Measurements on Al2MgC2 (P-3m1) find a volume of 11.49 Å³/atom (298 K, diffraction). At the SevenNet-l3i5 (machine-learned potential) level, T2-Al2MgC2 shows a V/N of 11.6 Å3/atom. At the r2SCAN+rVV10 level, orthorhombic Lu(OH)Se·H2O (space group Pmm2) shows a ΔH_f of -1.64 eV per atom. At the PBE level, AlB2-type VB2 (space group P6/mmm) shows a lowest ω_opt(Γ) (< 0 if imaginary) of 465.6 cm^-1. According to PET-OMAD, half-Heusler RuTaSb has a (∂P/∂T)_V at room temperature (MLIP) of 3.96 MPa/K. As measured, SnMg2 (Fm-3m) has a highest zone-centre phonon of 221 cm⁻¹ (antifluorite, ceramic, 300 K, Raman spectroscopy). According to PET-MAD-S 1.6 (machine-learned potential), cubic SnMg2 (remark: without LO-TO splitting) has a highest-frequency Γ mode without LO–TO splitting of 221 cm^-1. As measured, Ni3Sn2S2 (R-3m) has a volume of 16.19 Å³/atom (diffraction). According to SevenNet-l3i5 (machine-learned potential), shandite-type Ni3Sn2S2 (space group R-3m) has a V/N of 16.9 Å3/atom. According to GW (G0W0 from PBE), YScGaN3 (space group P3m1) has a theoretical energy gap of 1.53 eV. According to HSE06@PBE, GeSi3 (space group R3m) has a theoretical E_g^dir of 1.772 eV. According to r2SCAN+rVV10, Sc2CBr2 (space group P-3m1) has a ΔH_f of -1.53 eV per atom. At the PBEsol level, monoclinic CaBrCl (space group P2/m) ((001)-plane biaxial strain: -2.4%) shows a static ε_r of 7.4. As measured, CoZr2H5 (P4/ncc) has a volume of 8.40 Å³/atom (diffraction). At the r2SCAN level, tetragonal CoZr2H5 (space group I4/m) shows a V/N of 8.5 Å3/atom. At the PET-OMat-S (machine-learned potential) level, tetragonal AlTlZrAs2 (space group P-4m2) (remark: without LO-TO splitting) shows a highest-frequency Γ mode without LO–TO splitting of 281 cm^-1. At the HSE06 level, rhombohedral SnLaSbO6 (space group R3) shows a theoretical energy gap of 3.12 eV. According to LDA, Cd2HgS3 (space group I-4m2) (+2% biaxial strain in the (001) plane) has a strain energy of 2.654 meV atom⁻¹ and a mean in-plane stress σ_∥ (positive = tensile) of 0.925 GPa. Experimentally, BaO (phase not stated) has an electron mass of 0.59 m_e (600 K, Hall mobility). At the r2SCAN level, hexagonal BaO (space group P63/mmc) shows an effective mass of electrons of 0.63 m₀. At the AM05 level, L12 Ni3Si ((001)-plane biaxial strain: -1%) shows a lowest ω_opt(Γ) (< 0 if imaginary) of 202.2 cm^-1.